Simulation summary

compound & symmetry & system & experiment & functional & remark & result \\
\hline
Mg6Rh5Ga & Immm & - & - & r2SCAN & - & nearest-neighbour Mg–Rh distance 2.61 Å; nearest-neighbour Mg–Ga distance 2.80 Å \\
P43212 ZnP2(001) on P212121 ZnO2H2(101) & - & - & - & r2SCAN+rVV10 with HSE06 band edges & - & hole barrier from ZnP2 into ZnO2H2 2.75 eV; electron barrier from ZnO2H2 into ZnP2 -0.05 eV \\
NbPd3Zn2 (0 0 1) surface & P4/mmm & terminated by a half layer of Zn, with Pd and Zn beneath & - & r2SCAN & - & work function 4.07 eV \\
ordered Ge0.3125Si0.6875 & P1 & - & - & r2SCAN with spin–orbit coupling & The undoped crystal's own electrons and holes change the coefficient by 10 μV/K or more up to 10¹⁹ per cm³ at 900 K, and the second set's often at heavier doping and lower temperature too. Those values hang on the gap, and on giving electrons and holes the same relaxation time. r2SCAN usually makes a gap too narrow. HSE06 gives these bands a gap of 1.03 eV & conductivity-to-relaxation-time ratio (undoped, most conductive direction, 600 K) 0.011 ×10¹⁸ per Ω m s; conductivity-to-relaxation-time ratio (undoped, most conductive direction, 900 K) 0.21 ×10¹⁸ per Ω m s; undoped electrical conductivity normalised by relaxation time τ (second principal axis, 600 K) 0.010 ×10¹⁸ per Ω m s; undoped electrical conductivity normalised by relaxation time τ (second principal axis, 900 K) 0.20 ×10¹⁸ per Ω m s; σ3/τ (undoped, 600 K) 0.010 ×10¹⁸ per Ω m s; σ3/τ (undoped, 900 K) 0.19 ×10¹⁸ per Ω m s \\
In3SeS3 & I-43m & - & - & r2SCAN & - & density of electronic states at εF 0.27 per eV per atom \\
CoS2 & Pa-3 & - & ordered moment = 0.9 μB (pyrite type, for Co, neutron diffraction and NMR) & r2SCAN+D4 & - & spin moment per Co atom 1.04 μ_B \\
NbBO4 & I4_1/amd & - & - & r2SCAN & - & bulk modulus B0 279 GPa \\
Pd2In3 & P-3m1 & - & formation enthalpy = -285 kJ/mol (at 300 K, by direct drop calorimetry) & r2SCAN & - & formation energy from the elements -0.56 eV per atom \\
BaCu2Ga3 & P6/mmm & - & - & r2SCAN & - & partial DOS of Ba 5d states at EF per eV and Ba atom 0.38; partial DOS of Cu 3d states at EF per eV and Cu atom 0.098; partial DOS of Ga 4s states at EF per eV and Ga atom 0.054; partial DOS of Ga 4p states at EF per eV and Ga atom 0.35 \\
InGa2UBr8 & P2/m & - & - & r2SCAN+rVV10 & - & energy above the convex hull 126 meV atom⁻¹; cohesive energy (E_coh) 3.23 eV per atom; ρ 4.71 g/cm³; heat of formation with spin-orbit effects included -1.004 eV per atom \\
Hf2Pd3Hg & P4mm & - & - & r2SCAN & - & mean net atomic charge of Hf from Bader analysis 1.77 e; mean net atomic charge of Pd from Bader analysis -0.95 e; mean net atomic charge of Hg from Bader analysis -0.70 e \\
Hf2Ir & I4/mmm & - & - & AM05 & - & average DOS within approximately ±0.2 eV of the Fermi level 0.650 states/eV per atom; Fermi velocity averaged over the Fermi surface 4.043 10⁵ m/s \\
Ca3Mg5Si8O24 & P1 & - & - & r2SCAN & - & bulk modulus B0 109 GPa \\
Sc4ZrAg & P4/mmm & - & - & MACE-MPA-0 (machine-learned potential) & - & c44 44.24 GPa; Hill-averaged Poisson ratio 0.259; longitudinal wave velocity of the polycrystalline aggregate 4.518 km/s; polycrystalline shear wave velocity 2.578 km/s; Debye temperature from elastic constants 299.1 K \\
CsTbGeS4 & P2_1 & - & - & HSE06 & 4f levels left out & calculated energy band gap 3.49 eV \\
SrMgSnSe4 & Fdd2 & - & - & LDA & - & formation energy from the elements -1.10 eV per atom \\
PdAu4 & C2/m & - & - & r2SCAN & elastically unstable & stiffness matrix element C44 20.9 GPa; stiffness matrix element C55 38.1 GPa; stiffness matrix element C66 29.2 GPa; stiffness matrix element C15 5.7 GPa; stiffness matrix element C25 -35.2 GPa; stiffness matrix element C35 0.1 GPa \\
HfTiRhIr & F-43m & - & - & r2SCAN & elastically unstable & ρ 13.4 g/cm³ \\
K3AlTe3 & P2_1/c & - & - & HSE06 & - & calculated energy band gap 2.98 eV \\
MgLi2SnS4 & I-42m & - & - & PBEsol & - & c33 47.91 GPa; c44 20.75 GPa; Hill-averaged Poisson ratio 0.329; longitudinal wave velocity of the polycrystalline aggregate 4.767 km/s; polycrystalline shear wave velocity 2.408 km/s; Debye temperature from elastic constants 288.1 K \\
CaZnSnAs2 & Cmc2_1 & - & - & r2SCAN & - & valence-band separation Ev1 − Ev2 0.04 eV \\
YRh4ZnGa2 & P4/mmm & - & - & r2SCAN & metallic, and in good metals electrons carry most of the heat & Pugh's ratio B/G 2.42; longitudinal speed of sound 5.24 km/s; transverse wave speed cT 2.71 km/s; Debye sound velocity vD 3.03 km/s; θ_Debye 367 K; κph,min 0.98 W m-1 K-1 \\
AcH2At & P-3m1 & - & - & r2SCAN+rVV10 & - & me* in the ab plane 0.80 mₑ; electron m* (∥ c) 0.68 mₑ \\
Hf5Ta3V4 & I4mm & - & - & r2SCAN & - & average DOS within approximately ±0.4 eV of the Fermi level 1.229 states/eV per atom; highest zone-center phonon frequency of the computed cell 271.9 cm⁻¹; alloy formation enthalpy from the P4/nmm parent compounds Ta2V and Hf2V 59.30 meV atom⁻¹ \\
Fe4Si5Ge3 & C2 & - & - & r2SCAN & - & average distance between Ge and its 3 nearest neighbours 2.287 Å; average distance between Si and its 3 nearest neighbours 2.242 Å \\
LaYNiRh & Amm2 & - & - & r2SCAN & - & spectral width of the indefinite-permittivity range 0.00 eV; mean interband ε″ (800–2500 nm) 30 \\
Ti2MnFe & Fm-3m & - & - & r2SCAN & - & partial DOS of Ti 3d states at EF per eV and Ti atom 0.81; partial DOS of Mn 3d states at EF per eV and Mn atom 1.24; partial DOS of Fe 3d states at EF per eV and Fe atom 0.55 \\
BeHg3Te4 & I-42m & - & - & HSE06 & - & formation energy from the elements -0.31 eV per atom \\
La2Ir4Ga3Sb & P-4m2 & 193Ir nuclear gamma resonance (NGR) spectrum & - & r2SCAN & - & ⟨δ⟩ relative to Ir metal 0.31 mm/s \\
CsBO2 (caesium metaborate) & R-3c & n-type conduction & - & HSE06 with spin–orbit coupling & - & S at carrier concentration 1e+18 cm⁻³ and T = 300 K -409 μV K⁻¹; S at carrier concentration 1e+19 cm⁻³ and T = 300 K -218 μV K⁻¹; S at carrier concentration 1e+20 cm⁻³ and T = 300 K -71 μV K⁻¹ \\
YCrB4 & Pbam & (010) surface & - & r2SCAN & - & work function 4.20 eV \\
Ca3Ag2Si & P4/mmm & - & - & AM05 & - & formation energy from the elements -0.30 eV per atom \\